Computed values

- InAlNSb [R3m]: vdW-DF-cx volume 22.0 Å³ per atom
- NaNCO [R3m], +2% (0001) biaxial strain: r²SCAN volume 14.2 Å³ per atom [experiment: unstrained NaNCO (R3m): volume 13.93 Å³/atom (diffraction)]
- tetragonal pentamolybdenum trisilicide [I4/mcm]: r²SCAN volume 14.2 Å³ per atom [experiment: volume 14.17 Å³/atom (diffraction)]
- ScMgGe [P6₃/mmc]: GGA-PBEsol volume 18.6 Å³ per atom
- Cs₃TlCl₄ [Fmm2]: r²SCAN volume 40.9 Å³ per atom
- YInN2 [P-4m2]: PET-OMat-S+D3(BJ) (machine-learned potential) volume 16.9 Å³ per atom
- orthorhombic MnNiGe [Pnma]: r2SCAN+rVV10 volume 13.0 Å³ per atom
- MgCo₆P₄ [I4/mmm]: r²SCAN volume 11.7 Å³ per atom [experiment: MgCo6P4 (P-6m2): volume 11.62 Å³/atom (diffraction)]
- gallium nitride (GaN) [P6₃/mmc]: optB88-vdW volume 16.0 Å³ per atom [experiment: GaN (P63mc): volume 11.52 Å³/atom (diffraction)]
- tin sesquiselenide (Sn₂Se₃) [Cmcm]: GGA-PBE volume 27.8 Å³ per atom
- TlFeCl₄ [I4₁/a]: GGA-PBE volume 31.7 Å³ per atom
- Cs₂LaGaBr₆ [R3̄]: r²SCAN volume 40.8 Å³ per atom
- tin dioxide (SnO₂) [P3₂21]: MACE-MPA-0+D3(BJ) (machine-learned potential) volume 15.8 Å³ per atom [experiment: SnO2 (P42/mnm): volume 11.92 Å³/atom (diffraction)]
- Y₂Se₃Br [Cmcm]: rev-vdW-DF2 volume 27.6 Å³ per atom
- W₂Re₂Os₂BeB₂ [Pbcn]: r²SCAN volume 11.8 Å³ per atom
- B2 ScRu [Pm-3m], -1% biaxial strain in the (001) plane: LDA volume 15.3 Å³ per atom [experiment: unstrained ScRu (Pm-3m): volume 16.43 Å³/atom (diffraction)]